Calculated properties

1. rhombohedral LaRbSeS (R3m): r²SCAN+rVV10 CV,m at 50 K 43.2 J/(mol K), CV,m at 100 K 75.2 J/(mol K), CV,m at 200 K 92.4 J/(mol K), CV,m at 298 K 96.4 J/(mol K), CV,m at 600 K 98.8 J/(mol K), CV,m at 1000 K 99.6 J/(mol K)
2. monoclinic ordered Mg0.75Zn0.25Ga (C2/m): r²SCAN E_hull 104 meV/atom, cohesive energy Ec 2.30 eV/atom, density of states at the Fermi energy 0.33 per eV per atom, bare Sommerfeld coefficient 1.56 mJ/(mol K²), crystal density 4.63 g/cm³
3. Pd6Sn2Sb (P-62m): r²SCAN E_hull 0.0 meV/atom, cohesive energy Ec 4.24 eV/atom, density of states at the Fermi energy 0.22 per eV per atom, bare Sommerfeld coefficient 4.68 mJ/(mol K²), crystal density 10.73 g/cm³, heat of formation with spin-orbit effects included -0.494 eV/atom
4. monoclinic Ag4Pt (C2/m): r²SCAN E_hull 15 meV/atom, cohesive energy Ec 3.45 eV/atom, density of states at the Fermi energy 0.31 per eV per atom, bare Sommerfeld coefficient 3.65 mJ/(mol K²), crystal density 12.41 g/cm³, heat of formation with spin-orbit effects included -0.010 eV/atom
5. Ta2Rh (I4/mcm): PBEsol+DMFT γel 5.379 mJ/(mol K²)
6. BaAgBe2Cl8 (R-3): r²SCAN E_hull 53 meV/atom, cohesive energy Ec 3.56 eV/atom, density of states at the Fermi energy 0.44 per eV per atom, bare Sommerfeld coefficient 12.6 mJ/(mol K²), crystal density 3.35 g/cm³
7. monoclinic Al8ZnIr2 (C2/m): r²SCAN E_hull 41 meV/atom, cohesive energy Ec 4.55 eV/atom, density of states at the Fermi energy 0.22 per eV per atom, bare Sommerfeld coefficient 5.7 mJ/(mol K²), crystal density 6.55 g/cm³, heat of formation with spin-orbit effects included -0.499 eV/atom
8. MnGe (P213), at 15 GPa: PBEsol+DMFT γel 16.186 mJ/(mol K²); vs lab value: MnGe (P213) at ambient pressure: Sommerfeld coefficient = 16 mJ/(mol K²)
9. trigonal Th2N2Se (P-3m1): r²SCAN CV,m at 50 K 30.5 J/(mol K), CV,m at 100 K 62.5 J/(mol K), CV,m at 200 K 93.5 J/(mol K), CV,m at 298 K 107.0 J/(mol K), CV,m at 600 K 119.5 J/(mol K), CV,m at 1000 K 123.0 J/(mol K)
10. B27 TiSi, +1% biaxial strain in the (001) plane: PBEsol+DMFT γel 1.282 mJ/(mol K²)
11. CaFe2Si4O12 (C2): r²SCAN+U CV,m at 50 K 28 J/(mol K), CV,m at 100 K 104 J/(mol K), CV,m at 200 K 232 J/(mol K), CV,m at 298 K 310 J/(mol K), CV,m at 600 K 412 J/(mol K), CV,m at 1000 K 448 J/(mol K)
12. triclinic Nb2Cu3O8 (P-1): r²SCAN 50 K vibrational entropy 16 J/(mol K), 100 K vibrational entropy 61 J/(mol K), 200 K vibrational entropy 166 J/(mol K), 298 K vibrational entropy 256 J/(mol K), 600 K vibrational entropy 451 J/(mol K), 1000 K vibrational entropy 610 J/(mol K)
13. monoclinic Sc6GeTe5 (C2/m): r²SCAN E_hull 14 meV/atom, cohesive energy Ec 4.57 eV/atom, density of states at the Fermi energy 0.64 per eV per atom, bare Sommerfeld coefficient 18.1 mJ/(mol K²), crystal density 5.45 g/cm³, heat of formation with spin-orbit effects included -1.283 eV/atom
14. tetragonal SnZn4Pt15 (P4/mmm): r²SCAN E_hull 4 meV/atom, cohesive energy Ec 5.09 eV/atom, density of states at the Fermi energy 0.80 per eV per atom, bare Sommerfeld coefficient 37.6 mJ/(mol K²), crystal density 18.21 g/cm³, heat of formation with spin-orbit effects included -0.340 eV/atom
15. hexagonal SnAlTi4C2 (P-6m2): r²SCAN E_hull 28 meV/atom, cohesive energy Ec 5.89 eV/atom, density of states at the Fermi energy 0.35 per eV per atom, bare Sommerfeld coefficient 6.72 mJ/(mol K²), crystal density 5.22 g/cm³, heat of formation with spin-orbit effects included -0.791 eV/atom
16. tetragonal ZrSc4N4 (I4/m): r²SCAN CV,m at 50 K 11.7 J/(mol K), CV,m at 100 K 55.8 J/(mol K), CV,m at 200 K 136.8 J/(mol K), CV,m at 298 K 175.5 J/(mol K), CV,m at 600 K 210.6 J/(mol K), CV,m at 1000 K 219.6 J/(mol K)